DFT results

We ran DD-RSH-CAM on trigonal AlSi2C2N [No. 156] and found that its calculated energy gap is 2.84 eV.
We ran HSE06 on orthorhombic GaCr3N2 [No. 63] and found that its calculated energy gap is 0.00 eV.
In experiments on unstrained BiCuOS0.5Se0.5 (alloy, P4/nmm), the band gap is 0.89 eV (infrared diffuse reflectance). When tetragonal Cu2Bi2O2SSe [No. 99] (-1.2% uniaxial strain along [001]) is calculated with HSE06+D3(BJ), the calculated energy gap is 1.38 eV.
Experimentally, Cd0.5Zn0.5S0.5Se0.5 (wurtzite, P63mc) has a band gap of 2.45 eV (film, 300 K, optical transmission). When monoclinic ZnCdSSe [No. 8] is calculated with evGW@r2SCAN, the calculated energy gap is 2.58 eV.
We ran HSE06 on rhombohedral Na2Mn(CO3)2 [No. 148] and found that its calculated energy gap is 5.13 eV.
In experiments on Li2SnTeO6 (Pnn2), the band gap is 4.0 eV. When orthorhombic Li2SnTeO6 [No. 34] is calculated with HSEsol, the calculated energy gap is 4.43 eV.
We ran HSE06 on FeAl2Cl8 [C2/m] and found that its calculated energy gap is 4.06 eV.
When Sn2GePb5 [Pm] (+4.5% biaxial strain in the (001) plane, other dimensions held) is calculated with HSE03, the calculated energy gap is 0.00 eV.
When monoclinic Mn2I3Cl [No. 12] is calculated with HSE06, the calculated energy gap is 3.44 eV.
We ran r²SCAN on Hf3NbMn8 [P3m1] and found that its calculated energy gap is 0.00 eV.
We ran r2SCAN+U on monoclinic TiBO3 [No. 15] and found that its calculated energy gap is 1.56 eV.
In experiments on Na3Sb (P63/mmc), the band gap is 1.1 eV (hexagonal, n-type photocathode). When Na3As-type Na3Sb (on the r2SCAN+rVV10 structure) is calculated with G0W0@r2SCAN, the calculated energy gap is 1.56 eV.
We ran HSE06 on K2MnCl2F2 [I4/mmm] and found that its calculated energy gap is 5.58 eV.
When Ti3AlN2 MAX phase is calculated with HSEsol, the calculated energy gap is 0.00 eV.
We ran HSE12+SOC on tetragonal NbTiN [No. 129] and found that its calculated energy gap is 0.00 eV.
When cubic GeF4 [No. 217] is calculated with rVV10, the calculated energy gap is 4.87 eV.